compound; symmetry; system; method; volume [Å³/atom]; experiment
MgPd6Cu5 intermetallic; Immm; -; r2SCAN; 13.5; -
Ti3Nb3Si2; R32; -; r2SCAN; 16.1; -
bismuth(III) arsenate; I41/amd; -; HSE06; 14.3; BiAsO4 (P21/c): volume 13.35 Å³/atom (diffraction)
W8AlC3 (tungsten aluminum carbide); P422; -; HSE06; 12.6; -
Zr7Rh3B16; R-3m; -; r2SCAN; 10.5; -
KAlTe2 (potassium aluminum telluride); I4/mcm; -; PBEsol; 30.9; -
Mg2Zn5STe6; Cm; -; PET-MAD-S 1.6 (machine-learned potential); 28.4; -
Nb2TaSiGe5; C2; -1.2% biaxial strain in the (001) plane; PET-OMat-S (machine-learned potential); 15.9; -
alpha-beryllium sulphate; -; -; PBE; 12.3; volume 11.59 Å³/atom (diffraction)
Rb3Sc3HfSe8 (rubidium scandium hafnium selenide); R-3m; -; r²SCAN+rVV10; 28.3; -
CsMg4PAs2; P4/mmm; -; r2SCAN; 26.4; -
SiC; P3m1; -1.5% biaxial strain in the (11-20) plane; HSEsol; 9.9; unstrained SiC (R3m): volume 10.36 Å³/atom (diffraction)
Cd4SnSe5; Imm2; -; r2SCAN; 30.5; -
BiOCl; R-3m; -; r²SCAN+rVV10; 21.2; BiOCl (P4/nmm): volume 18.59 Å³/atom (diffraction)
Y5HfN6 (yttrium hafnium nitride); C2/m; at 15 GPa; MACE-MPA-0 (machine-learned potential); 13.2; -
NaBaTbCl6; P-31c; -; r²SCAN+rVV10; 30.5; -
Fe2Ir6Zn; P42/mnm; -; r2SCAN; 13.8; -
Sc3FeS6 (scandium iron sulfide); R-3; no spin; PBEsol; 18.9; -
1T-titanium(IV) sulfide; -; -; rVV10; 19.5; volume 18.96 Å³/atom (diffraction)
Hf2In intermetallic; P21/m; -; HSEsol; 21.3; -
BaCa(O2)2; P21/c; -; r2SCAN; 15.0; -
Cs4Pd2Te3Se; Pm; -; HSE06; 37.2; -
RbMgAlSb2; C2/m; -; r²SCAN+rVV10; 32.2; -
A-type holmia; -; -; r2SCAN; 13.2; Ho2O3 (Ia-3): volume 14.91 Å³/atom (diffraction)